| Compound | Symmetry | System | Method | Remark | Result | experiment |
|---|---|---|---|---|---|---|
| Au4Sn2BiSb | I-4m2, no. 119 | - | HSE12s | - | computed Eg 0.0 eV | - |
| Ga2B4As3N3 | P3m1, no. 156 | - | DFT (r2SCAN) | - | D(E) averaged from about 0.4 eV below to about 0.4 eV above EF 0.138 states/eV per atom | - |
| cuprite Cu2O(110) covered by spinel ZnAl2S4(110) | - | - | r2SCAN+rVV10 with HSE06 band edges | - | valence band offset ΔEv (positive if lower in Cu2O) -1.34 eV; conduction band offset ΔEc (positive if lower in Cu2O) 0.125 eV | - |
| AuGaSn | P-6m2, no. 187 | - | DFT (r2SCAN) | - | V/N 21 Å^3/atom | - |
| barium zinc fluoride (BaZnF4) | Cmc21, no. 36 | missing F atom, 4a position with (x, y, z) = (0, 0.47, 0.36) | DD-RSH-CAM | - | (1+/1−) defect level above the top of the valence band 8.31 eV; (1+/1−) defect level below the bottom of the conduction band 2.87 eV | - |
| FeAuF6 | R-3, no. 148 | - | r2SCAN+U shifted to the HSE06 gap | - | long-wavelength limit of the optical refractive index n∞ 1.84; ε∞ 3.38; 589 nm refractive index 1.92; birefringence in the long-wavelength limit 0.047; birefringence at 589 nm 0.057; Abbe number (νd) 13 | - |
| InGa5P6 | R3, no. 146 | Si incorporated on the In sublattice, 1 out of 4 | DFT (LDA) | doubtful: it includes the strain energy of another functional's geometry | substitutional energy 0.8 eV | - |
| Ca2In3Si2 | C2/m | - | DFT (r2SCAN) | - | width of the energy range where the principal components of Re ε differ in sign 0.00 eV; ⟨ε2^inter⟩ (800–2500 nm) 39 | - |
| ZrS3 | P21/m | - | SCAN | - | formation enthalpy -1.4 eV/atom | formation enthalpy -619.8 kJ/mol (powder, assessed value from Chemical Thermodynamics of Zirconium) |
| FeGa5 | I4/mcm | - | DFT (r2SCAN) | metallic, and in good metals electrons carry most of the heat | Pugh's ratio B/G 1.95; compressional wave velocity 4.45 km/s; transverse elastic wave velocity vt 2.46 km/s; mean sound speed 2.74 km/s; Debye temperature θD 323 K; minimum lattice thermal conductivity κ_min 0.82 W/mK | - |
| KCd2AlTe4 | I-42m, no. 121 | - | r2SCAN, of the electrons alone, at long wavelengths | - | linear birefringence 0.263; index of refraction (n) 2.700 | - |
| NaGdIn2Br6 | C2, no. 5 | - | r2SCAN+rVV10 | - | Gd–Br nearest-neighbor distance 2.81 angstrom; Na–Br nearest-neighbor distance 2.96 angstrom; In–Br nearest-neighbor distance 3.17 angstrom | - |
| La4Se3S3 | P-1 | 2 + 2 superlattice | DFT (r2SCAN) | - | photon energy at which the absorption coefficient reaches 10 μm⁻¹ 2.804 eV; reflectance at 589 nm 24.38 %; 589 nm refractive index 2.947; extinction coefficient κ (λ = 589 nm) 0.091; 193 nm refractive index 2.010; extinction coefficient κ (λ = 193 nm) 2.005 | - |
| Sr3LaCd4 | P4/mmm, no. 123 | - | DFT (r2SCAN) | - | magnetization M 0.0 Bohr magnetons per atom | - |
| Sc3Hf2Co2 | C2/m, no. 12 | - | DFT (r2SCAN) | - | electronic density of states at the Fermi level N(EF) 0.79 per eV per atom | - |
| CaB2C2 | P4/mbm, no. 127 | - | DFT (r2SCAN) | - | unscreened plasma frequency 2.31 eV; root mean square (RMS) electron velocity on the Fermi surface 4.51 ×10⁵ m/s; resistivity–mean free path product (ρλ) 42.2 ×10⁻¹⁶ Ω m²; minimum plasma energy ħω_p 2.30 eV; largest principal value of ωp 2.33 eV; product of resistivity and electron mean free path along the most favourable axis 35.9 ×10⁻¹⁶ Ω m² | - |